Calculated properties

At the r2SCAN with HSE06 band edges level, a fluorine-for-oxygen substitution (F_O) in GaLaSr2O5 in Fmmm, #69 (site 8e at 0.25 0.25 0) (remark: further charges may be stable) shows a transition level ε(-1/+1) measured from the VBM of 4.12 eV and a transition level ε(-1/+1) measured down from the CBM of 0.87 eV.
At the DFT (PBEsol) level, a (110) slab of Co4ZrLu in F-43m, #216 (no spin) shows a surface energy per unit area of 2.5 J/m².
According to r2SCAN+rVV10, Ge3As2Se3 in R-3m has a formation energy per atom of -0.2 eV/atom.
At the r2SCAN meta-GGA level, CaCu(AsO4)(OH) in P212121 (at 600 K) shows a frequency at which the normalised accumulated lattice thermal conductivity reaches 50% of 61 cm⁻¹ and a frequency at which the normalised accumulated lattice thermal conductivity reaches 90% of 140 cm⁻¹.
According to r2SCAN meta-GGA, Fe3MnTi2 in P6_3/mmc, #194 has a formation energy per atom of -0.2 eV/atom.
According to HSE06 hybrid DFT, In4SnSe8 in R3m has a computed smallest valence-to-conduction band gap at the same k-point of 0.519 eV.
According to r2SCAN+U, Fe4ZnF12 in C2/m, #12 has a compression modulus of 68 GPa.
At the r2SCAN meta-GGA level, Ti2Co2In in Immm shows a net magnetic moment μ of 0.0 μ_B/atom.
According to HSE06 with spin–orbit coupling, the junction between MgS and ZnS0.6875Se0.0625Te0.25, coherently strained to (001)-oriented GaAs has an E_c(second layer) - E_c(first layer) of -0.418 eV, an E_v(first layer) - E_v(second layer) of -1.873 eV, a computed energy gap of the first layer of 4.534 eV and a computed energy gap of the second layer of 2.244 eV.
According to BEEF-vdW, Cd4P2I3 in Pbca, #61 has a length of lattice vector a of 12.919 Å, a b of 13.246 Å and a unit cell dimension c of 13.016 Å. Experiment gives it a = 12.654, b = 12.89, c = 12.725 Å (diffraction, on the paper's own axes).
According to r2SCAN meta-GGA, NiY6Si2S14 in P3, #143 has a vib. free energy (50 K) of 42 meV per atom, a vib. free energy (100 K) of 40 meV per atom, a vib. free energy (200 K) of 25 meV per atom, a vib. free energy (298 K) of 1 meV per atom, a vib. free energy (600 K) of -113 meV per atom and a vib. free energy (1000 K) of -323 meV per atom.
At the r2SCAN meta-GGA level, MgLi2SiS4 in I-4, #82 (-2% biaxial strain in the (001) plane) shows a strain-induced change in total energy of 2.282 meV per atom and an average in-plane stress (σ_xx + σ_yy)/2 (tensile > 0) of -0.908 GPa.
At the r2SCAN with spin–orbit coupling level, PdNiCo2N in P4/mmm, #123 shows a μ_orb of N (spins ∥ a) of 0.002 μ_B.
At the r2SCAN meta-GGA level, Hf2WSi2 in P4/mbm shows a density of states within about 0.4 eV of the Fermi energy of 0.309 states/eV per atom, a Voigt–Reuss–Hill shear modulus of 125.7 GPa, an aggregate Young's modulus Y (VRH) of 309.3 GPa, a second-order elastic constant C11 of 356.4 GPa, a second-order elastic constant C12 of 136.8 GPa and a second-order elastic constant C13 of 118.5 GPa.
According to r2SCAN meta-GGA, AgPtMg2Ba in I4mm, #107 has a DOS at the Fermi level of 0.44 per eV per atom.
At the r2SCAN meta-GGA level, EuYSi2O7 in C2 shows an electron effective mass m_e* at 26° to [101] of 7.1 m_0 and a b-axis electron effective mass of 9.6 m_0.